First-principles data

| Crystal | Space group | System | Theory | Remark | Result | experimental value |
|---|---|---|---|---|---|---|
| Na3AlF6 | P21/c | - | r²SCAN+rVV10 | - | calculated band gap 8.00 eV | - |
| Cu5PSe4Cl2 | Amm2 | - | r²SCAN shifted to the HSE06 gap | - | calculated onset above band gap 0.08 eV; onset of direct absorption at 10 per μm 2.25 eV; direct absorption at 589 nm 5.1 per μm; efficiency of an ideal solar cell 0.5 μm thick by direct absorption 23.6 % | - |
| GaN | R3m | -0.8% (0001) biaxial strain | r2SCAN meta-GGA | without LO-TO splitting | highest zone-center phonon frequency 731 cm-1 | unstrained GaN (F-43m): highest zone-centre phonon = 552 cm⁻¹ |
| Y6CTe3S2 | C2/m | - | r2SCAN meta-GGA | - | volume 24.2 Å³/atom | - |
| Li4FeCrO6 | P1 | - | r²SCAN+U shifted to the HSE06 gap | - | refractive index at 589 nm (at 49° from c) 2.22; refractive index at 589 nm (at 46° from c) 2.66; refractive index at 589 nm (at 19° from b) 2.78 | - |
| Y3RuSi3 | Pnma | - | r2SCAN meta-GGA | - | field gradient Vzz (Ru) -1.72 ×10²¹ V/m²; field gradient's asymmetry (Ru) 0.82; quadrupole coupling size (Ru) 19.1 MHz; highest NQR line (Ru) 5.20 MHz | - |
| Pnma AlO2H(100) on Pnma ScAlO3(001) | - | - | r²SCAN+rVV10 with HSE06 band edges | - | valence offset (film less substrate) 0.161 eV; conduction offset (film less substrate) 1.48 eV | - |
| 43.7SiO₂–41.4HfO₂–14.9La₂O₃ glass (mol%) | - | - | r²SCAN+rVV10 | a learned potential made the glass | Cahill-Pohl minimum thermal conductivity at 300 K 0.84 W/(m K); Cahill-Pohl minimum thermal conductivity at high temperature 0.92 W/(m K); longitudinal speed of sound 4.67 km/s; transverse speed of sound 2.45 km/s | - |
| PtPd₂Sr₈ | C2/m | - | r2SCAN meta-GGA | - | electrons per atom (filled shells, Pd 4d) 9.8; band centre from the Fermi level (filled shells, Pd 4d) -2.76 eV; electrons per atom (filled shells, Pt 5d) 9.6; band centre from the Fermi level (filled shells, Pt 5d) -3.10 eV | - |
| Na₂CuCO₇P | P2₁/m | - | r2SCAN meta-GGA | - | formation energy -1.81 eV/atom | - |
| phenakite-type BeLi₂F₄ | - | - | HSE06 hybrid DFT | - | electronic permittivity 1.74; refractive index 1.32; birefringence 0.005; reflectance below the gap 0.019; electronic polarisability 3.54 Å³ per formula unit | refractive index = 1.3 (rhombohedral), size of the birefringence = 0.006 (rhombohedral) |
| Ga₂Mg₂Se₂S₃ | P3̄m1 | - | r²SCAN+rVV10 | - | hydrostatic bulk modulus 39.5 GPa | - |
| Ru₂CaBa₃O₉ | P3̄m1 | - | r2SCAN meta-GGA | - | nearest neighbours (Ru–O) 1.89 Å; nearest neighbours (Ca–O) 2.25 Å; nearest neighbours (Ba–O) 2.88 Å | - |
| Ra₂PoBr₂ | P3̄m1 | - | HSE06 hybrid DFT | - | calculated band gap 3.13 eV | - |
| InSrCs₂Sb₂ | Ibam | - | r²SCAN+rVV10 | - | field gradient Vzz (Cs) -4.26 ×10²¹ V/m²; field gradient's asymmetry (Cs) 0.93; quadrupole coupling size (Cs) 0.354 MHz; highest NQR line (Cs) 0.069 MHz; field gradient Vzz (Sr) 3.65 ×10²¹ V/m²; field gradient's asymmetry (Sr) 0.20 | - |
| Zr₃C₂ | P4/mbm | keeping the Zr₃B₂ lattice | r2SCAN meta-GGA | - | mean distance to the nearest neighbour 2.203 Å; mean distance from the C site to its first shell of neighbours 1.606 Å | - |
| Ba(SCN)Cl·H2O | Pnma | - | r²SCAN+rVV10 and r²SCAN | - | strongest Raman line 2119 cm-1; strongest Raman line percent of area 14; strongest Raman line efficiency 120 ×10⁻⁹ per cm per sr; total Raman efficiency 870 ×10⁻⁹ per cm per sr; mean electronic permittivity 3.00 | - |
| Pt₃RhY₄ | Pmm2 | - | r2SCAN meta-GGA | - | plasma frequency 4.03 eV; rms Fermi velocity 4.31 ×10⁵ m/s; resistivity times mean free path 14.3 ×10⁻¹⁶ Ω m²; lowest plasma frequency 2.83 eV; highest plasma frequency 4.69 eV; resistivity times mean free path along best axis 11.3 ×10⁻¹⁶ Ω m² | - |
| spinel Sc₂CdSe₄ | - | native Sc interstitial, at the chemical potential limit most favorable to the defect | r²SCAN+rVV10 with HSE06 band edges | further charges may be stable | formation energy with Fermi level in mid gap 0.52 eV | - |
| Fe₄CdCu₃O₁₂ | Im3̄ | - | r²SCAN+U | - | site moments (Cu) 0.08 μB | - |
| VTiS₄ | C2/m | - | r2SCAN meta-GGA | - | Curie temperature 330 K; mean field temperature 488 K; Curie Weiss temperature 488 K; magnon bandwidth 372 meV | - |
| CoScP(001) surface | Pnma | terminated by Sc over P | r2SCAN meta-GGA | - | outer atoms move out from slab middle (Sc) -0.03 Å | - |
| MnCd₃Te₄ | Pmm2 | - | r2SCAN meta-GGA | - | largest atomic moment 4.40 μB; magnetisation 0.00 T; lead of parallel spins over the best other order -25 meV per magnetic atom | - |
| Y4ZnGa3 | Pmm2 | - | r2SCAN meta-GGA | - | plasma frequency 2.96 eV; rms Fermi velocity 3.48 ×10⁵ m/s; resistivity times mean free path 20.6 ×10⁻¹⁶ Ω m²; lowest plasma frequency 2.14 eV; highest plasma frequency 3.51 eV; resistivity times mean free path along best axis 14.7 ×10⁻¹⁶ Ω m² | - |